DFT results

B1 N1 (#216) (+1% equibiaxial strain in (001), other strain components zero) was studied in GW (G0W0@PBE), where its theoretical minimum vertical band gap equals 10.83 eV. In the lab, B1 N1 (hexagonal (h-B1 N1), P63/mmc) shows a smallest direct gap of 6.45 eV (film, doped, 300 K, photocurrent excitation spectroscopy).

Within DFT-r2SCAN, F6 Pb1 Ti1 (#148) is found to have a crystal density of 5.91 g/cm³ and a cohesive energy per atom of 4.88 eV atom⁻¹.

Ac1 Au1 Tl1(100) surface (#216) was studied in DFT-r2SCAN, where its work function φ equals 3.59 eV.

hcp Y (#194) was studied in DFT-r2SCAN, where its ρph(300 K) in the ab plane equals 89.58 μΩ·cm, its phonon-limited resistivity along the c axis at 300 K equals 36.67 μΩ·cm, its electron-phonon coupling parameter equals 0.716 and its mean free path le of conduction electrons at 300 K equals 1.968 nm. When Y (P63/mmc) is measured, the resistivity is 72.5 μΩ cm (single crystal, in the basal plane, 298 K), the resistivity is 35 μΩ cm (α, hcp, along c, 298 K) and the electron–phonon coupling constant is 0.3 (α).

Within PBE+D3, a 2D sheet of Au1 In1 Se2 (180°-twisted bilayer, Au-on-Se stacking) is found to have a mean density of states in a window of roughly ±0.2 eV centred on EF of 0.147 states/eV per atom.

Within MACE-MPA-0 (machine-learned potential), Cd2 S1 Se1 (#115) ((001) biaxial strain, ε = -2.4%) is found to have an E_strained − E_unstrained of 3.764 meV atom⁻¹ and a mean in-plane stress (negative in compression) of -0.907 GPa.

MoS2, doped with 10^19.8 cm⁻³ Nb, grown at 1100 °C with anion share 0.85 was studied in r2SCAN, where its log10 of the free hole concentration p in cm⁻³ equals 19.80, its acceptor ionization energy equals 0.0980 eV, its common logarithm of the solubility per cubic centimeter equals 20.89 and its μ − μ_sat equals -0.710 eV.

Within PBE+U, Cr2 F6 K1 (#8) is found to have a crystal density of 3.18 g/cm³.